Compound & System & Functional & N(E) within ~0.2 eV of EF [states/eV per atom] & Mean carrier speed at the Fermi energy [10⁵ m/s] & Voigt–Reuss–Hill shear modulus [GPa] & Young's modulus E in the Hill approximation [GPa] & Second-order elastic constant C11 [GPa] & Second-order elastic constant C12 [GPa] & lab value \\
\hline
face-centered cubic Pd & at 8 GPa & PBEsol & 2.034 & 3.091 & 62.56 & 173.0 & 294.1 & 222.3 & Pd (Fm-3m) at ambient pressure: shear modulus = 43 GPa (polycrystal), Young's modulus = 121 GPa (isotropic mean value), C11 = 227.1 GPa (single crystal, 300 K), C12 = 176.04 GPa (single crystal, 300 K) \\